DFT results

Ag6RhF12 (R-3, #148) by DFT (r2SCAN) => constant-volume heat capacity at 50 K 148 J/(mol K), constant-volume heat capacity at 100 K 276 J/(mol K), constant-volume heat capacity at 200 K 388 J/(mol K), constant-volume heat capacity at 298 K 428 J/(mol K), constant-volume heat capacity at 600 K 462 J/(mol K), constant-volume heat capacity at 1000 K 469 J/(mol K)
EuThV2O8 (I-4m2) by DFT (r2SCAN) => E_hull 0.0 meV/atom, atomisation energy per atom 6.60 eV atom⁻¹, DOS at the Fermi level 0.25 per eV per atom, bare Sommerfeld coefficient 7.1 mJ/(mol K²), crystal density 5.83 g/cm3, formation energy per atom including spin-orbit coupling -3.251 eV atom⁻¹
ZrIr (P2_1/m, #11) by DFT (r2SCAN) => E_hull 30 meV/atom, atomisation energy per atom 7.35 eV atom⁻¹, DOS at the Fermi level 0.54 per eV per atom, bare Sommerfeld coefficient 2.56 mJ/(mol K²), crystal density 12.99 g/cm3, formation energy per atom including spin-orbit coupling -0.932 eV atom⁻¹
PbSnTe2 (R3m, #160) by r2SCAN+rVV10 => constant-volume heat capacity at 50 K 66.4 J/(mol K), constant-volume heat capacity at 100 K 88.8 J/(mol K), constant-volume heat capacity at 200 K 96.8 J/(mol K), constant-volume heat capacity at 298 K 98.4 J/(mol K), constant-volume heat capacity at 600 K 99.6 J/(mol K), constant-volume heat capacity at 1000 K 99.6 J/(mol K)
Zr6ZnN (P-1, #2) by DFT (r2SCAN) => E_hull 113 meV/atom, atomisation energy per atom 5.57 eV atom⁻¹, DOS at the Fermi level 0.78 per eV per atom, bare Sommerfeld coefficient 14.72 mJ/(mol K²), crystal density 6.59 g/cm3
ZrCu2Zn3 (P6/mmm) by DFT (r2SCAN) => E_hull 2 meV/atom, atomisation energy per atom 3.22 eV atom⁻¹, DOS at the Fermi level 0.31 per eV per atom, bare Sommerfeld coefficient 4.32 mJ/(mol K²), crystal density 7.91 g/cm3
Ba5PtSb2 (Pnma, #62) by r2SCAN+rVV10 => E_hull 0.0 meV/atom, atomisation energy per atom 3.94 eV atom⁻¹, DOS at the Fermi level 0.50 per eV per atom, bare Sommerfeld coefficient 9.52 mJ/(mol K²), crystal density 6.02 g/cm3, formation energy per atom including spin-orbit coupling -1.072 eV atom⁻¹
ZrNiGe (P4/nmm) by PBEsol+DMFT => γ 5.076 mJ/(mol K²)
B1 lead sulphide (PbS) by r2SCAN+rVV10 => constant-volume heat capacity at 50 K 25.6 J/(mol K), constant-volume heat capacity at 100 K 39.2 J/(mol K), constant-volume heat capacity at 200 K 46.6 J/(mol K), constant-volume heat capacity at 298 K 48.4 J/(mol K), constant-volume heat capacity at 600 K 49.4 J/(mol K), constant-volume heat capacity at 1000 K 49.8 J/(mol K) [measured: heat capacity 49.5 J/(mol K) (298.15 K, evaluated compilation)]
Sc6Ru5Si (Cmmm) by DFT (r2SCAN) => E_hull 32 meV/atom, atomisation energy per atom 5.66 eV atom⁻¹, DOS at the Fermi level 0.49 per eV per atom, bare Sommerfeld coefficient 13.7 mJ/(mol K²), crystal density 6.75 g/cm3
MoTeSe (R3m) by r2SCAN+rVV10 => constant-volume heat capacity at 50 K 18.9 J/(mol K), constant-volume heat capacity at 100 K 44.7 J/(mol K), constant-volume heat capacity at 200 K 64.2 J/(mol K), constant-volume heat capacity at 298 K 69.6 J/(mol K), constant-volume heat capacity at 600 K 73.5 J/(mol K), constant-volume heat capacity at 1000 K 74.4 J/(mol K)
AuSb2O6 (P2_1/c, #14) by DFT (r2SCAN) => E_hull 95 meV/atom, atomisation energy per atom 3.87 eV atom⁻¹, DOS at the Fermi level 0.10 per eV per atom, bare Sommerfeld coefficient 2.07 mJ/(mol K²), crystal density 8.03 g/cm3, formation energy per atom including spin-orbit coupling -1.024 eV atom⁻¹
Ca4SbPO (I4mm) by DFT (r2SCAN) => phonon entropy at 50 K 19.6 J/(mol K), phonon entropy at 100 K 69.3 J/(mol K), phonon entropy at 200 K 156.1 J/(mol K), phonon entropy at 298 K 217.0 J/(mol K), phonon entropy at 600 K 333.2 J/(mol K), phonon entropy at 1000 K 421.4 J/(mol K)
Nb2Fe3Sn (P6_3/mmc, #194) by DFT (r2SCAN) => E_hull 58 meV/atom, atomisation energy per atom 5.07 eV atom⁻¹, DOS at the Fermi level 0.65 per eV per atom, bare Sommerfeld coefficient 9.18 mJ/(mol K²), crystal density 8.59 g/cm3, formation energy per atom including spin-orbit coupling -0.048 eV atom⁻¹
NaTiVS3 (Cmcm, #63) by DFT (r2SCAN) => E_hull 153 meV/atom, atomisation energy per atom 4.57 eV atom⁻¹, DOS at the Fermi level 0.27 per eV per atom, bare Sommerfeld coefficient 3.78 mJ/(mol K²), crystal density 3.25 g/cm3
Ca2Pt4AlSn3 (P-4m2, #115) by DFT (r2SCAN) => E_hull 93 meV/atom, atomisation energy per atom 4.88 eV atom⁻¹, DOS at the Fermi level 0.47 per eV per atom, bare Sommerfeld coefficient 11.0 mJ/(mol K²), crystal density 9.67 g/cm3, formation energy per atom including spin-orbit coupling -0.826 eV atom⁻¹
Fe2Co (P-3m1, #164) by DFT (r2SCAN) => E_hull 6 meV/atom, atomisation energy per atom 4.84 eV atom⁻¹, DOS at the Fermi level 0.39 per eV per atom, bare Sommerfeld coefficient 2.76 mJ/(mol K²), crystal density 8.27 g/cm3
Y3IrPt2Zn3 (P-62m, #189) by DFT (r2SCAN) => E_hull 14 meV/atom, atomisation energy per atom 4.85 eV atom⁻¹, DOS at the Fermi level 0.55 per eV per atom, bare Sommerfeld coefficient 11.61 mJ/(mol K²), crystal density 9.96 g/cm3, formation energy per atom including spin-orbit coupling -0.909 eV atom⁻¹
La4AuGeN (Cmcm, #63) by DFT (r2SCAN) => E_hull 57 meV/atom, atomisation energy per atom 4.96 eV atom⁻¹, DOS at the Fermi level 0.16 per eV per atom, bare Sommerfeld coefficient 2.66 mJ/(mol K²), crystal density 7.20 g/cm3, formation energy per atom including spin-orbit coupling -0.999 eV atom⁻¹
SrYCuS3 (P2_1/m, #11) by DFT (r2SCAN) => phonon entropy at 50 K 18.6 J/(mol K), phonon entropy at 100 K 63.0 J/(mol K), phonon entropy at 200 K 140.4 J/(mol K), phonon entropy at 298 K 194.4 J/(mol K), phonon entropy at 600 K 295.2 J/(mol K), phonon entropy at 1000 K 370.8 J/(mol K)
YRuGa5 (P4/mmm, #123) by PBEsol+DMFT => γ 5.621 mJ/(mol K²)
Ta3V2W (Cmmm), on the lattice of Ta3Nb2W by PBEsol+DMFT => γ 27.522 mJ/(mol K²)
MnPd12Cu6 (R-3) by DFT (r2SCAN) => E_hull 27 meV/atom, atomisation energy per atom 4.12 eV atom⁻¹, DOS at the Fermi level 0.82 per eV per atom, bare Sommerfeld coefficient 36.9 mJ/(mol K²), crystal density 10.75 g/cm3
SrLaNiO4 (I4mm), (100) surface, 9.5 Å film by PBEsol+DMFT => γ 45.269 mJ/(mol K²)
Ti2Ni3Cu3 (R32, #155) by DFT (r2SCAN) => E_hull 34 meV/atom, atomisation energy per atom 4.63 eV atom⁻¹, DOS at the Fermi level 0.47 per eV per atom, bare Sommerfeld coefficient 8.88 mJ/(mol K²), crystal density 7.88 g/cm3
FeNiSe2 (Pnnm, #58) by PBEsol+DMFT => γ 27.648 mJ/(mol K²)
Pt2Rh2CuAl3 (Pmmm, #47), superlattice with a 3 + 3 repeat by PBEsol+DMFT => γ 5.024 mJ/(mol K²)
AuAl2 with Pt on 3 of 7 Au sites and Sb on 4 of 14 Al sites by DFT (r2SCAN) (remark: it fails the test of stability) => excess volume relative to the pure elements 3.82 %, formation enthalpy -0.4945 eV/atom, ΔE vs. competing phases 0.0929 eV/atom
PuPt2In7 (I4/mmm, #139) by DFT (r2SCAN) => E_hull 87 meV/atom, atomisation energy per atom 3.61 eV atom⁻¹, DOS at the Fermi level 0.65 per eV per atom, bare Sommerfeld coefficient 15.3 mJ/(mol K²), crystal density 10.13 g/cm3, formation energy per atom including spin-orbit coupling -0.456 eV atom⁻¹ [measured: Sommerfeld coefficient 250 mJ/(mol K²) (from 7 to 13 K, from the heat capacity, on a single crystal)]
V4Co3Ru (Im-3m, #229) by PBEsol+DMFT => γ 121.12 mJ/(mol K²)
Al4N3P (Cm, #8) by DFT (r2SCAN) => lowest zone-centre optic mode frequency (negative when imaginary) 160.6 cm⁻¹, orientation-averaged linear thermal expansion coefficient α_L(300 K) 3.845 10⁻⁶/K, Grüneisen constant γ at 300 K 0.810, heat capacity at constant pressure (300 K) 137.20 J/(mol K), S(298.15 K) 105.92 J/(mol K)
HgBiAs (P3m1) by r2SCAN+rVV10 => E_hull 84 meV/atom, atomisation energy per atom 2.06 eV atom⁻¹, DOS at the Fermi level 0.27 per eV per atom, bare Sommerfeld coefficient 1.89 mJ/(mol K²), crystal density 9.79 g/cm3, formation energy per atom including spin-orbit coupling 0.086 eV atom⁻¹